Simulation summary

Within r²SCAN, La2B3N3 [Imm2] is found to have an ω_max(Γ) without LO-TO splitting of 1284 1/cm, a wavenumber of the softest optical phonon of 102 1/cm and a phonon ω_rms of 600 1/cm.

Ba2LuNbO6 (barium lutetium niobium oxide) [Fm-3m] was studied in r²SCAN, where its ω_max(Γ) without LO-TO splitting equals 805 1/cm, its wavenumber of the most intense Raman band in the 120–400 cm⁻¹ region equals 383 1/cm, its Raman scattering efficiency of the strongest peak in the 120–400 cm⁻¹ range equals 56.1 10⁻⁹ per cm and steradian, its total Raman dS/dΩ (non-LO modes, 120–400 cm⁻¹) equals 56.1 10⁻⁹ per cm and steradian and its area of the most intense Raman band in the 120–400 cm⁻¹ range as a percentage of the full-spectrum area equals 16 %.

PbSb2O6-type CaSb2O6 [P-31m] was studied in r²SCAN, where its ω_max(Γ) without LO-TO splitting equals 665 1/cm, its Raman scattering efficiency of the strongest peak in the 700–1400 cm⁻¹ range equals 0.0 10⁻⁹ per cm and steradian and its total Raman dS/dΩ (non-LO modes, 700–1400 cm⁻¹) equals 0.0 10⁻⁹ per cm and steradian.

Li2Lu4YCu3 intermetallic [P4/mmm] was studied in r²SCAN, where its ω_max(Γ) without LO-TO splitting equals 354 1/cm, its wavenumber of the softest optical phonon equals 37 1/cm and its in-phase vibration frequency of Y and its periodic replicas equals 87 1/cm.

Within r2SCAN+rVV10, orthorhombic SiSe2 is found to have an ω_max(Γ) without LO-TO splitting of 505 1/cm, a wavenumber of the most intense Raman band in the 120–400 cm⁻¹ region of 244 1/cm, a Raman scattering efficiency of the strongest peak in the 120–400 cm⁻¹ range of 1778.5 10⁻⁹ per cm and steradian, a total Raman dS/dΩ (non-LO modes, 120–400 cm⁻¹) of 2188.2 10⁻⁹ per cm and steradian and an area of the most intense Raman band in the 120–400 cm⁻¹ range as a percentage of the full-spectrum area of 52 %. As measured, it has a highest zone-centre phonon of 515 cm⁻¹ (bulk chain structure of edge-sharing tetrahedra, Raman).

RaGaReN4 (radium gallium rhenium nitride) [I-4] was studied in r²SCAN, where its ω_max(Γ) without LO-TO splitting equals 1081 1/cm, its frequency of the most intense IR-active mode equals 869 1/cm, its relative contribution of the strongest band to the total infrared intensity equals 57 %, its IR intensity of the strongest mode equals 5779 km/mol per formula unit and its summed intensity of all IR-active modes per unit volume equals 76.19 km/mol per Å³.

Sn3(PO4)F3 [R3] was studied in r2SCAN+rVV10, where its ω_max(Γ) without LO-TO splitting equals 1051 1/cm, its Raman scattering efficiency of the strongest peak in the 120–400 cm⁻¹ range equals 61.5 10⁻⁹ per cm and steradian, its total Raman dS/dΩ (non-LO modes, 120–400 cm⁻¹) equals 186.4 10⁻⁹ per cm and steradian and its area of the most intense Raman band in the 120–400 cm⁻¹ range as a percentage of the full-spectrum area equals 11 %. Measurements on it find a highest zone-centre phonon of 1058 cm⁻¹ (powder, FTIR absorption in KBr).

SrAs2O6 [P-31m] was studied in r2SCAN+rVV10, where its ω_max(Γ) without LO-TO splitting equals 761 1/cm, its wavenumber of the most intense Raman band in the 700–1400 cm⁻¹ region equals 750 1/cm, its Raman scattering efficiency of the strongest peak in the 700–1400 cm⁻¹ range equals 208.2 10⁻⁹ per cm and steradian, its total Raman dS/dΩ (non-LO modes, 700–1400 cm⁻¹) equals 218.4 10⁻⁹ per cm and steradian and its area of the most intense Raman band in the 700–1400 cm⁻¹ range as a percentage of the full-spectrum area equals 81 %.

Li6NiSi2 [P3m1] was studied in r²SCAN, where its ω_max(Γ) without LO-TO splitting equals 501 1/cm, its wavenumber of the softest optical phonon equals 124 1/cm and its phonon ω_rms equals 326 1/cm.

Within r2SCAN+rVV10, AlI3 [P21/c] is found to have an ω_max(Γ) without LO-TO splitting of 408 1/cm, a wavenumber of the most intense Raman band in the 120–400 cm⁻¹ region of 146 1/cm, a Raman scattering efficiency of the strongest peak in the 120–400 cm⁻¹ range of 705.4 10⁻⁹ per cm and steradian, a total Raman dS/dΩ (non-LO modes, 120–400 cm⁻¹) of 758.3 10⁻⁹ per cm and steradian and an area of the most intense Raman band in the 120–400 cm⁻¹ range as a percentage of the full-spectrum area of 34 %.

LiGaS2 (lithium gallium sulfide) [Pna21] was studied in r²SCAN, where its ω_max(Γ) without LO-TO splitting equals 401 1/cm, its wavenumber of the most intense Raman band in the 120–400 cm⁻¹ region equals 278 1/cm, its Raman scattering efficiency of the strongest peak in the 120–400 cm⁻¹ range equals 399.7 10⁻⁹ per cm and steradian, its total Raman dS/dΩ (non-LO modes, 120–400 cm⁻¹) equals 727.6 10⁻⁹ per cm and steradian and its area of the most intense Raman band in the 120–400 cm⁻¹ range as a percentage of the full-spectrum area equals 53 %.

SiCH2Br2 [C2221] was studied in r2SCAN+rVV10, where its ω_max(Γ) without LO-TO splitting equals 3073 1/cm, its wavenumber of the most intense Raman band in the 120–400 cm⁻¹ region equals 176 1/cm, its Raman scattering efficiency of the strongest peak in the 120–400 cm⁻¹ range equals 110.6 10⁻⁹ per cm and steradian, its total Raman dS/dΩ (non-LO modes, 120–400 cm⁻¹) equals 140.4 10⁻⁹ per cm and steradian and its area of the most intense Raman band in the 120–400 cm⁻¹ range as a percentage of the full-spectrum area equals 15 %.

Within r2SCAN+rVV10, SnICl [Pnma] is found to have an ω_max(Γ) without LO-TO splitting of 223 1/cm, a wavenumber of the most intense Raman band in the 120–400 cm⁻¹ region of 212 1/cm, a Raman scattering efficiency of the strongest peak in the 120–400 cm⁻¹ range of 864.9 10⁻⁹ per cm and steradian, a total Raman dS/dΩ (non-LO modes, 120–400 cm⁻¹) of 1283.5 10⁻⁹ per cm and steradian and an area of the most intense Raman band in the 120–400 cm⁻¹ range as a percentage of the full-spectrum area of 11 %.

Within r²SCAN, Li2RhSi2 (lithium rhodium silicide) [I41/amd] is found to have an ω_max(Γ) without LO-TO splitting of 532 1/cm, a wavenumber of the softest optical phonon of 117 1/cm and a phonon ω_rms of 315 1/cm.

NaLi3FeH6 [R-3m] was studied in r²SCAN, where its ω_max(Γ) without LO-TO splitting equals 1659 1/cm, its frequency of the most intense IR-active mode equals 1476 1/cm, its relative contribution of the strongest band to the total infrared intensity equals 54 %, its IR intensity of the strongest mode equals 3884 km/mol per formula unit and its summed intensity of all IR-active modes per unit volume equals 70.48 km/mol per Å³.

Within r²SCAN, GdOsH6 (gadolinium osmium hydride) [R3m] is found to have an ω_max(Γ) without LO-TO splitting of 2020 1/cm and a wavenumber of the softest optical phonon of -481 1/cm.

SrMg2N2 (strontium magnesium nitride) [P-3m1] was studied in r2SCAN+rVV10, where its ω_max(Γ) without LO-TO splitting equals 511 1/cm, its absolute Raman efficiency of the dominant line at wavenumbers greater than 50 cm⁻¹ equals 121.0 10⁻⁹ per cm and steradian, its total Raman scattering efficiency above 50 cm⁻¹ (excluding LO modes) equals 269.8 10⁻⁹ per cm and steradian and its fraction of the total integrated Raman intensity in the strongest peak equals 45 %.

Within r²SCAN, Li6SrRh [R-3m] is found to have an ω_max(Γ) without LO-TO splitting of 414 1/cm, a wavenumber of the softest optical phonon of 52 1/cm and an in-phase vibration frequency of Sr and its periodic replicas of 57 1/cm.

Within r²SCAN, Ce2V2C3 (cerium vanadium carbide) [C2/m] is found to have an ω_max(Γ) without LO-TO splitting of 630 1/cm, a wavenumber of the softest optical phonon of 115 1/cm and a phonon ω_rms of 367 1/cm.

AlOI [Pmmn] was studied in r2SCAN+rVV10, where its ω_max(Γ) without LO-TO splitting equals 718 1/cm.

Within r²SCAN, ferroelectric LiNbO3 [R3c] is found to have an ω_max(Γ) without LO-TO splitting of 889 1/cm, a Raman scattering efficiency of the strongest peak in the 120–400 cm⁻¹ range of 900.6 10⁻⁹ per cm and steradian, a total Raman dS/dΩ (non-LO modes, 120–400 cm⁻¹) of 3466.2 10⁻⁹ per cm and steradian and an area of the most intense Raman band in the 120–400 cm⁻¹ range as a percentage of the full-spectrum area of 17 %. Measurements on LiNbO3 (R-3) find a highest zone-centre phonon of 738 cm⁻¹ (powder, Raman scattering).

NiRhH2 (nickel rhodium hydride) [R-3m] was studied in r²SCAN, where its ω_max(Γ) without LO-TO splitting equals 841 1/cm, its wavenumber of the softest optical phonon equals 115 1/cm and its in-phase vibration frequency of H and its periodic replicas equals 510 1/cm.

Within r²SCAN, ZrCu2P2 [P-3m1] is found to have an ω_max(Γ) without LO-TO splitting of 352 1/cm, a wavenumber of the softest optical phonon of 108 1/cm and a phonon ω_rms of 221 1/cm.

Within r2SCAN+rVV10, orthorhombic SiS2 is found to have an ω_max(Γ) without LO-TO splitting of 623 1/cm, a wavenumber of the most intense Raman band in the 120–400 cm⁻¹ region of 144 1/cm, a Raman scattering efficiency of the strongest peak in the 120–400 cm⁻¹ range of 283.1 10⁻⁹ per cm and steradian, a total Raman dS/dΩ (non-LO modes, 120–400 cm⁻¹) of 524.3 10⁻⁹ per cm and steradian and an area of the most intense Raman band in the 120–400 cm⁻¹ range as a percentage of the full-spectrum area of 22 %. Experimentally, it has a highest zone-centre phonon of 630 cm⁻¹ (bulk chain structure of edge-sharing tetrahedra, Raman).